DFT results

Crystal	Space group	Case	Functional	Remark	Result	expt.
MgAgAs-type ScAuSn	-	-	GGA-PBEsol	-	lowest q = 0 optical phonon frequency ν_opt (minus sign if imaginary) 153.1 cm-1; average linear thermal expansion coefficient at room temperature 9.857 ×10⁻⁶ K⁻¹; Grüneisen parameter at room temperature 1.685; Cp (300 K) 72.39 J/(mol K); entropy at 298.15 K 109.56 J/(mol K)	-
SrCaSi	#62	element: Sr	a learned potential, harmonic, on a structure that the potential relaxed and DFT didn't	-	MLIP ratio of the top to the bottom of the first phonon gap (1 if gapless) 1; zero-point vibrational energy (ZPVE) from a machine-learning interatomic potential 28.3 meV atom⁻¹; MLIP vibrational entropy S_vib at 298 K 107.1 J/(mol K); strontium phonon band centre from a machine-learned interatomic potential 103 cm-1; rms displacement of Sr along one axis at 298 K from a machine-learned potential 0.112 angstrom	-
L12 TaRh₃	-	-	PET-OMAD-S (machine-learned potential)	-	average linear thermal expansion coefficient at room temperature 7.235 ×10⁻⁶ K⁻¹; Grüneisen parameter at room temperature 2.111; Cp (300 K) 95.56 J/(mol K); entropy at 298.15 K 127.24 J/(mol K)	-
TiAl₂B₆	#166	-	PET-OMAD-S (machine-learned potential)	-	average linear thermal expansion coefficient at room temperature 8.682 ×10⁻⁶ K⁻¹; Grüneisen parameter at room temperature 1.843; Cp (300 K) 139.77 J/(mol K); entropy at 298.15 K 99.27 J/(mol K)	-
Na₃GaGeO₅	#33	-	a learned potential, harmonic, on a structure that the potential relaxed and DFT didn't	-	MLIP ratio of the top to the bottom of the first phonon gap (1 if gapless) 1.03; zero-point vibrational energy (ZPVE) from a machine-learning interatomic potential 64.7 meV atom⁻¹; MLIP vibrational entropy S_vib at 298 K 209 J/(mol K)	-
gamma-molybdenum monocarbide (MoC)	#187	-	GGA-PBEsol	-	lowest q = 0 optical phonon frequency ν_opt (minus sign if imaginary) 545.9 cm-1; average linear thermal expansion coefficient at room temperature 3.743 ×10⁻⁶ K⁻¹; linear thermal expansion coefficient perpendicular to the c axis at room temperature 3.880 ×10⁻⁶ K⁻¹; CTE ∥ c at room temperature 3.468 ×10⁻⁶ K⁻¹; Grüneisen parameter at room temperature 1.473; Cp (300 K) 34.82 J/(mol K)	MoC (hexagonal): linear thermal expansion coefficient 5.76 10⁻⁶/K; MoC (phase not stated): linear thermal expansion coefficient 5.67 10⁻⁶/K (298 to 1273 K), heat capacity 30.7 J/(mol K) (298 K)
rocksalt tin monotelluride (SnTe)	-	-	GGA-PBEsol	-	average linear thermal expansion coefficient at room temperature 18.71 ×10⁻⁶ K⁻¹; Grüneisen parameter at room temperature 2.104; Cp (300 K) 50.96 J/(mol K); entropy at 298.15 K 100.28 J/(mol K)	linear thermal expansion coefficient 18.6 10⁻⁶/K (313 to 673 K, high-temperature X-ray diffraction), heat capacity 12 cal/(mol K) (NaCl type, 300 K), standard entropy 103 J/(mol K) (cubic)
Sr₂AuAs	#225	element: Sr	PBEsol, harmonic	-	ω_upper/ω_lower for the first phonon band gap (PBEsol, 1 if none) 1.2; ZPE (PBEsol) 17.1 meV atom⁻¹; S_vib (298 K, PBEsol) 192.0 J/(mol K); PBEsol harmonic phonon heat capacity CV at 298 K 98.0 J/(mol K); Sr-projected mean phonon frequency from PBEsol 105 cm-1; one-dimensional root mean square displacement of strontium atoms at 298 K (PBEsol) 0.109 angstrom	-
beta-chromium(III) oxyhydroxide (CrO(OH))	#31	-	harmonic phonons (r²SCAN+U, with PBEsol+U's Born charges)	-	mean phonon wavenumber at the r²SCAN+U level 726 cm-1; highest lattice vibrational frequency from r2SCAN with a Hubbard U correction 2672 cm-1; zero-point energy (r2SCAN+U) 135.1 meV atom⁻¹; phonon heat capacity at 298 K in the harmonic approximation (r2SCAN+U) 54.8 J/(mol K)	-
tetragonal lanthanum carbide (LaC2)	#139	-	r²SCAN, quasi-harmonic to first order, at constant pressure	-	CP (r²SCAN, T = 300 K) 60.0 J/(mol K)	-
fluorite-type strontium dichloride (SrCl2)	#225	at 1.5 GPa	GGA-PBEsol	-	lowest q = 0 optical phonon frequency ν_opt (minus sign if imaginary) 155.2 cm-1; average linear thermal expansion coefficient at room temperature 18.69 ×10⁻⁶ K⁻¹; Grüneisen parameter at room temperature 1.695; Cp (300 K) 73.65 J/(mol K); entropy at 298.15 K 109.53 J/(mol K)	SrCl2 (Fm-3m) at ambient pressure: linear thermal expansion coefficient 24.2 10⁻⁶/K (300 K, cast, smoothed values, fused quartz push-rod dilatometry), heat capacity 75.6 J/(mol K) (298.15 K, evaluated compilation), standard entropy 27.5 cal/(mol K) (298.15 K)
HgF₂ (mercury difluoride)	#225	-	GGA-PBEsol	doubtful	average linear thermal expansion coefficient at room temperature 23.25 ×10⁻⁶ K⁻¹; Grüneisen parameter at room temperature 2.662; Cp (300 K) 72.99 J/(mol K)	-
B₂O₃ (boric oxide)	#9	-	r²SCAN+rVV10, harmonic	-	upper edge divided by lower edge of the lowest-frequency gap in the r2SCAN phonon spectrum (set to 1 without a gap) 1.07; zero-point energy (ZPE) calculated with r2SCAN 132.1 meV atom⁻¹; entropy of lattice vibrations at 298 K at the r2SCAN level 62.5 J/(mol K)	B2O3 (hexagonal, P3121): standard entropy 54 J/(mol K) (298 K)
C14 SrMg₂	-	-	GGA-PBEsol	-	lowest q = 0 optical phonon frequency ν_opt (minus sign if imaginary) 63.12 cm-1; average linear thermal expansion coefficient at room temperature 21.61 ×10⁻⁶ K⁻¹; Grüneisen parameter at room temperature 1.318; Cp (300 K) 75.48 J/(mol K); entropy at 298.15 K 116.49 J/(mol K)	-
Ca₄HF₈	#166	-	r²SCAN, harmonic	-	upper edge divided by lower edge of the lowest-frequency gap in the r2SCAN phonon spectrum (set to 1 without a gap) 1.3; zero-point energy (ZPE) calculated with r2SCAN 61.1 meV atom⁻¹; entropy of lattice vibrations at 298 K at the r2SCAN level 286 J/(mol K)	-
RbKTe	F-43m	-	GGA-PBEsol	-	ε∞ (isotropic average) 3.531; average linear thermal expansion coefficient at room temperature 28.18 ×10⁻⁶ K⁻¹; Grüneisen parameter at room temperature 1.317; Cp (300 K) 76.41 J/(mol K); entropy at 298.15 K 156.45 J/(mol K); mean long-wavelength refractive index 1.879	-